Calculated properties

Within r²SCAN, AuCaGa2Pd (space group I-4m2, no. 119) is found to have a volume per atom of 19.6 A^3/atom.
Within r²SCAN, Al7CaCu5 (space group Imm2, no. 44) is found to have an ε′(633 nm) of -2.7 and an imaginary part of the dielectric function at 633 nm of 32.
Ni2Sn2Sr (space group C2/m, no. 12) was studied in r²SCAN, where its absolute value of the nuclear quadrupole coupling constant of nickel equals 6.79 MHz, its highest zero-field quadrupole resonance frequency of the Ni nuclei equals 3.68 MHz, its electric field gradient V_zz at Sn equals 18.2 ×10²¹ V/m² and its EFG asymmetry parameter η at the Sn site equals 0.04.
Within r²SCAN, thorium digermanide (ThGe2) (space group Cmmm, no. 65) is found to have an occupation n_4p per Ge atom of 2.6 and a Ge 4p-band center vs. E_F (occupied states) of -2.61 eV.
BeCuSe2 (space group I-42d, no. 122) was studied in DFT-LDA, where its electronic DOS in a window of about ±0.2 eV centered on the Fermi energy equals 0.673 states/eV per atom.
Ca2Pd5Pt5 (space group Pmmm, no. 47) was studied in r²SCAN, where its density of states at the Fermi level equals 0.65 per eV per atom.
Within r2SCAN+rVV10 with HSE06 band edges, a missing Se atom in Se4SnZn2 (space group I-4, no. 82) is found to have a (2+/1+) double donor level above the valence band of 0.16 eV, a (2+/1+) double donor level below the conduction band of 1.61 eV, a (1+/0) donor level above the valence band of 0.35 eV and a (1+/0) donor level below the conduction band of 1.42 eV.
CaAg3F6 (space group Cmmm) was studied in r²SCAN, where its formation energy equals -2.08 eV atom⁻¹.
Nb2Si (space group I4/mcm, no. 140) was studied in r²SCAN, where its current spin polarisation (positive for majority spin) equals 0.00 %, its smallest principal plasma frequency equals 2.87 eV, its max. eigenvalue of the ω_p tensor equals 3.85 eV, its resistivity scaling figure of merit ρ_0 × λ equals 17.5 10⁻¹⁶ Ω m², its ρ_0λ along the optimal transport axis equals 13.6 10⁻¹⁶ Ω m² and its worst-axis ρλ product equals 20.5 10⁻¹⁶ Ω m².
Within r²SCAN, 3R beta-copper thiocyanate is found to have a formation energy of 0.14 eV atom⁻¹.
Within r²SCAN, ZrAsS (space group Immm) is found to have an unscreened free-electron (Drude) plasma energy of 1.75 eV, a lowest unscreened intraband plasma energy over electric-field directions of 0.90 eV, a lowest volume plasmon energy E_p of 20.23 eV, a solar absorptance at zero transmittance of 56 %, a visible transmittance T_vis at a film thickness of 10 nm of 27 % and a hyperbolic bandwidth of 0.20 eV.
Within r2SCAN+rVV10, AgSe5Sn4 (space group I4/m, no. 87) is found to have an electric field gradient V_zz at Ag of -1.11 ×10²¹ V/m², an EFG asymmetry parameter η at the Ag site of 0.00, an electric field gradient V_zz at Sn of 1.20 ×10²¹ V/m² and an EFG asymmetry parameter η at the Sn site of 0.07.
C17H21NO (space group P-1, no. 2) was studied in r2SCAN+rVV10, where its n-type DOS effective mass equals 3.2 m0, its N_c at 300 K equals 1.4e+20 per cm³, its ΔE to next CB equals 0.03 eV, its hole mass equals 3.3 m0, its hole DOS effective mass equals 4.4 m0 and its valence band effective density of states N_v at 300 K equals 2.3e+20 per cm³.
Within r2SCAN with HSE06 band edges, a native Sc interstitial in In2O9Sc4 (space group P-3c1, no. 165) (in the growth that favours it most) (remark: further charges may be stable) is found to have a defect formation energy at the valence band maximum (q = +3) of -5.66 eV and a defect formation energy at the valence band maximum (q = +2) of -1.87 eV.
Within r2SCAN+rVV10, fcc Cu(100) grown on orthorhombic Y3TaO7(010) is found to have a shortest distance across the interface of 1.93 Å and a dipole-induced potential shift at the interface of 0.511 eV.
Within r2SCAN+rVV10, EuI2N2Sr3 (space group P3m1, no. 156) is found to have a site-resolved magnetic moment (Eu) of 6.70 μ_B.
Within HSE, AgAuBr5 (space group C2/m, no. 12) (remark: doubtful: it includes the strain energy of another functional's geometry) is found to have a formation energy of -0.24 eV atom⁻¹.
Within HSE, CdB2O2(OH)4 (space group C2/c) is found to have a computed bandgap energy of 6.02 eV.
As3LaZn3 (space group P63/m, no. 176) was studied in r2SCAN+rVV10, where its formation energy equals -0.65 eV atom⁻¹.
Ag3Ni2Sc3 (space group P-62m, no. 189) was studied in r²SCAN, where its ε″ (interband, 0.5 eV) equals 77, its ε″ (interband, 0.75 eV) equals 44, its ε″ (interband, 1 eV) equals 35, its ε″ (interband, 1.25 eV) equals 24, its ε″ (interband, 1.5 eV) equals 19 and its ε″ (interband, 2 eV) equals 14.
When YAuSi (P63mc) is measured, the volume is 20.03 Å³/atom (diffraction). Within BEEF-vdW, YAuSi (space group P63mc) is found to have a volume per atom of 20.8 A^3/atom.
Within r2SCAN+rVV10 with HSE06 band edges, a HfS2/MoSTe heterobilayer (remark: unreliable, as it has next to no gap; this method failed a lab check: barrier for holes) is found to have a hole barrier from MoSTe into HfS2 of 1.669 eV.
Within HSE, Ba4Pt2ZnCuSb4 (space group Imm2) (-3% uniaxial strain along [001], other dimensions held) is found to have an electronic DOS in a window of about ±0.4 eV centered on the Fermi energy of 0.140 states/eV per atom, a strain energy per atom of 10.03 meV per atom and a uniaxial stress (tension positive) of -3.722 GPa.
Experimentally, CuNbO3 (C2/m) has a band gap of 2.0 eV. CuNbO3 (space group P-1, no. 2) was studied in HSE, where its computed bandgap energy equals 2.34 eV.